According to LDA, CuInSe₂ (space group R3m) has a volume per atom of 23.2 Å3/atom. In the lab, CuInSe2 (I-42d) shows a volume of 24.30 Å³/atom (293 K, diffraction).

At the r²SCAN level, Nb₂V₂W₃ (space group C2/m) shows a 11 component of the elastic stiffness tensor in Voigt notation of 330 GPa, a 12 component of the elastic stiffness tensor in Voigt notation of 164 GPa, a 13 component of the elastic stiffness tensor in Voigt notation of 186 GPa, a 22 component of the elastic stiffness tensor in Voigt notation of 363 GPa, a 23 component of the elastic stiffness tensor in Voigt notation of 174 GPa and a 33 component of the elastic stiffness tensor in Voigt notation of 339 GPa.

At the r2SCAN+U level, MgVO₂ (space group R3̄m) shows a calculated energy gap of 2.43 eV.

According to r²SCAN, Ni₃PdPt (space group C2/m) has a resistivity–mean free path product along the worst axis of 13.3 ×10⁻¹⁶ Ω m² and a current spin polarisation P of 49 %.